Calculated properties

With r2SCAN+U, we obtain for WRb3F6 (P4/mnc) an EFG tensor eigenvalue V_zz for W of 2.24 ×10²¹ V/m² and an electric field gradient asymmetry η at the tungsten nucleus of 0.00.
With DFT (LDA), we obtain for orthorhombic NiSi (Pnma) (+2% uniaxial strain along [100]) a N(E) within ~0.2 eV of E_F of 0.241 states/eV per atom, a strain energy per atom of 2.874 meV per atom and a tension-positive uniaxial stress of 4.019 GPa.
With DFT (r2SCAN), we obtain for Ba3Ge2N2 (P2_1/m) a volume per atom of 26.0 Å³/atom. When it is measured, the volume is 25.83 Å³/atom (diffraction).
With DFT (r2SCAN), we obtain for Al2Ti6C (P4/mmm) a volume per atom of 15.4 Å³/atom.
Calculations on C18H20 (P21/c) with r2SCAN+rVV10 yield an electron density-of-states effective mass of 5.6 m_0, a CB effective density of states at 300 K of 3.3e+20 cm⁻³, a ΔE to next CB of 0.00 eV, a hole effective mass of 9.8 m_0, a valence-band density-of-states effective mass of 12 m_0 and an effective density of states at the valence band edge at 300 K of 1.1e+21 cm⁻³.
With DFT (r2SCAN), we obtain for ScZrRu (Ima2) a wavelength at the reflectance minimum of 570 nm and a R_min at the reflectivity dip of 52 %.
With DFT (r2SCAN), we obtain for a neutral Ba vacancy in BaHfF6 (Cmme) (Ba-rich) a defect formation energy of 14.66 eV.
Calculations on CdPtEu (Pnma) with DFT (r2SCAN) yield a g(E_F) of 0.58 per eV per atom.
With r2SCAN+rVV10, we obtain for Bi2In2Ba (P6_3/mmc) a real relative permittivity (n² − k²) at 633 nm of 19 and an imaginary permittivity ε″ at 633 nm of 16.
With DFT (r2SCAN), we obtain for a neutral missing N atom (site 4 of 8) in Al6InScN8 (P3m1) (48-atom cell, from the pure elements) a defect formation energy of 6.28 eV.
Calculations on Bi2Ga4SrSb2 (P-3m1) with r2SCAN+rVV10 yield a ρ_calc of 6.28 g/cc, an energy relative to the most stable decomposition products of 54 meV per atom, a cohesive energy (E_coh) of 3.05 eV atom⁻¹ and a D(E_F) of 0.04 per eV per atom.
With vdW-DF3-opt1, we obtain for CuCd5Pd2 (Cmmm) (on the lattice of Pd2Cd5Au) a N(E) within ~0.2 eV of E_F of 0.335 states/eV per atom.
Calculations on PdCdF4 (I4/mcm) with r2SCAN + spin-orbit coupling yield an energy separation of the spin-split valence bands of 0.00 meV, a linear spin-splitting coefficient for holes of 0.00 eV Å, a conduction band spin-splitting energy of 0.00 meV and a k-linear conduction-band spin-splitting coefficient of 0.00 eV Å.
With HSE06+D3, we obtain for beryl (Al2Be3Si6O18) a heat of formation of -2.98 eV atom⁻¹. As measured, it has a formation enthalpy of -9007 kJ/mol (beryl, 298 K).
With DFT (r2SCAN), we obtain for Mn9NbTa2 (P1) (remark: metallic, and in good metals electrons carry most of the heat) a Pugh's ratio B/G of 1.04, a longitudinal sound velocity of 4.96 km s⁻¹, a transverse sound velocity of 3.22 km s⁻¹, an average sound speed v_avg of 3.53 km s⁻¹, a Debye temperature θ_D of 435 K and a κ_ph,min of 1.1 W/(m·K).
With DFT (r2SCAN), we obtain for In3Y2Ge3 (Pmmm) a n(Y 4d) per atom summed over filled states of 2.3, an occupied Y 4d band centre relative to E_F of -2.84 eV, a n(In 5s) per atom summed over filled states of 1.1, an occupied In 5s band centre relative to E_F of -5.59 eV, a n(In 5p) per atom summed over filled states of 1.9 and an occupied In 5p band centre relative to E_F of -3.69 eV.
Calculations on HgAg2I4 (P-42m) with hybrid DFT (HSE06) yield a theoretical lowest direct bandgap of 2.03 eV, a theoretical band gap in the presence of spin-orbit coupling of 1.74 eV and a theoretical lowest direct energy gap with spin–orbit effects of 1.74 eV. Experimentally, HgAg2I4 (I-4) has a band gap of 2.45 eV (nanostructure, diffuse reflectance).
With DFT (r2SCAN), we obtain for a random substitutional alloy of V0.5Mo0.5P4 (C2/c) a mixing energy of 0.2 meV per atom, an Ω (regular solution model) of 0.003 eV per shared site, a net magnetic spin moment μ_spin of 0.00 μ_B/atom, a ρ_calc of 4.01 g/cc and a unit-cell volume increase over the Vegard value of -0.6 %.
With DD-RSH-CAM, we obtain for a S antisite on the Ga site in GaBi3S6 (Cmc2_1) (remark: further charges may be stable) a (3+/1-) charge transition level above the VBM of 1.14 eV and a (3+/1-) charge transition level below the CBM of 0.98 eV.
Calculations on AlPtZr (P-62m) with PET-OMAD-S (machine-learned potential) yield a heat of formation of -1.05 eV atom⁻¹.
Calculations on Pt2SeS (P-4m2) with DFT (r2SCAN) yield a ρ_calc of 10.34 g/cc, an energy relative to the most stable decomposition products of 23 meV per atom and a cohesive energy (E_coh) of 4.66 eV atom⁻¹.
Calculations on Ag2Ba (P6/mmm) with DFT (r2SCAN) yield a barium phonon band centre of 72 cm^-1 and a silver phonon band centre of 82 cm^-1.
Calculations on a film of monoclinic yttrium orthosilicate (20-1) on tetragonal BaAu2O4(112) with r2SCAN+rVV10 yield a work of separation of 1.45 J m⁻², a minimum interfacial distance of 1.99 Å and an interface dipole of -0.29 eV.
With r2SCAN+rVV10, we obtain for In15S85 glass (remark: a learned potential made the glass) a density d of 2.81 g/cc.